The element cerium (Ce) has an electron affinity of 0.60 eV. For praseodymium (Pr), the electron affinity is 0.11 eV. The measured electron affinity of neodymium (Nd) is 0.097 eV. The electron affinity of europium (Eu) is 0.12 eV. Gadolinium (Gd)'s electron affinity is 0.21 eV. For terbium (Tb), the electron affinity is 0.13 eV. Dysprosium (Dy)'s electron affinity is 0.015 eV. Ytterbium (Yb) has no positive electron affinity: its atomic anion is unbound. The electron affinity of the lutetium (Lu) atom is 0.24 eV. Hafnium (Hf)'s electron affinity is 0.18 eV.